Calculated properties

HSE06 + SOC run on BiGaTeO6 in P312, holes finished: Seebeck coefficient S at T = 900 K and doping concentration 1e+18 cm⁻³ = 650 μV K⁻¹, Seebeck coefficient S at T = 900 K and doping concentration 1e+19 cm⁻³ = 452 μV K⁻¹, Seebeck coefficient S at T = 900 K and doping concentration 1e+20 cm⁻³ = 263 μV K⁻¹, Seebeck coefficient S at T = 900 K and doping concentration 1e+21 cm⁻³ = 124 μV K⁻¹
PET-MAD, harmonic, on a structure that the potential relaxed and DFT didn't run on Ba2HfReN5 in I4/mmm finished: lowest zone-center optical phonon frequency (MLIP, imaginary shown as negative) = 60 cm-1, highest zone-centre mode wavenumber from an ML force field neglecting LO/TO splitting = 917 cm-1, lowest vibrational wavenumber among modes that double the unit cell (machine-learned force field, negative when imaginary) = 48 cm-1, frequency of the most unstable phonon mode with a machine-learned interatomic potential (negative, or 0 if all modes are stable) = 0 cm-1, phonon ω_max (MLIP) = 925 cm-1, ⟨ωph⟩ (ML potential) = 322 cm-1
r2SCAN run on Mg7Ag2Ga in P3m1 finished: L* = 89, colour parameter a* = 0.00, CIELAB b* = -3, CIELAB chroma = 3
r2SCAN run on LuAlCO in P63mc finished: density = 7.516 g/cm^3, mean nearest-neighbor separation = 1.982 Å, lattice parameter a = 3.362 Å, lattice parameter c = 10.38 Å, ⟨d⟩ from the Lu site to its 6 NNs = 2.349 Å
r2SCAN+U run on Cu3FeCmTi3O12 in R-3 finished: principal component of the electric field gradient at the titanium site = -2.75 ×10²¹ V/m², asymmetry parameter of the electric field gradient at Ti = 0.35, absolute value of eQV_zz/h at the titanium nucleus = 16.4 MHz, highest Ti NQR frequency = 3.48 MHz
r2SCAN+rVV10 run on TlBi3Te2I6 (001) surface in P-1 finished: surface ionization energy = 6.0 eV
r2SCAN+rVV10 with HSE06 band edges run on InAlTe3 in Cc, iron on the indium site finished: zero-phonon line (ZPL) for electron capture at q = 0 = 0.98 eV, E_rel (e⁻ capture at q = 0) = 0.15 eV, avg. phonon energy (e⁻ capture at q = 0) = 25 meV, lower bound on the HR factor for electron capture at charge 0 = 5.7, classical barrier height Eb for radiationless electron capture at defect charge 0 = 1.20 eV, emission peak energy for radiative electron capture in charge state 0 = 0.84 eV
r2SCAN run on DyGa in Cmcm finished: volume = 24 Å3/atom [measured: volume = 24.02 Å³/atom (diffraction)]
r2SCAN+rVV10 run on InPo in R3m finished: Fermi-level DOS including spin-orbit effects = 0.018 per eV per atom
r2SCAN run on Sr2Bi2O2Se3 in C2/m, at 300 K finished: median velocity of phonons carrying heat along the best-conducting direction = 1.3 km/s, median lifetime of heat-carrying phonons along the direction of highest thermal conductivity = 3.8 ps
r2SCAN run on Ru2RhCo3 (11-20) surface in P3m1, 7.9 Å film (remark: doubtful) finished: work function φ = 4.4 eV
AM05 run on orthorhombic barium dihydride finished: ΔEf = -0.5 eV/atom [measured: formation enthalpy = -42.7 kcal/mol (298 K)]
r2SCAN+rVV10 run on AgInSnSe4 in Imma finished: rigidity modulus = 17.7 GPa, Young's modulus = 48.4 GPa, lateral contraction ratio ν = 0.37, density = 6.06 g/cm^3, inverse volume compressibility = 62.5 GPa, elastic anisotropy index Aᵁ = 2.3
r2SCAN run on CsCl-type RuSi in Pm-3m, Pb substituting for Si, 1 in 16 finished: lattice parameter a = 2.944 Å, doped-site bond distance d_avg, averaged over the 8 nearest neighbours = 2.660 Å, relative change in mean atomic volume = 3.183 %
r2SCAN run on LaRhSb in Pnma finished: N(EF) = 0.74 per eV per atom
SevenNet-l3i5 (machine-learned potential) run on V6Ga2CN in C2/m finished: volume = 12 Å3/atom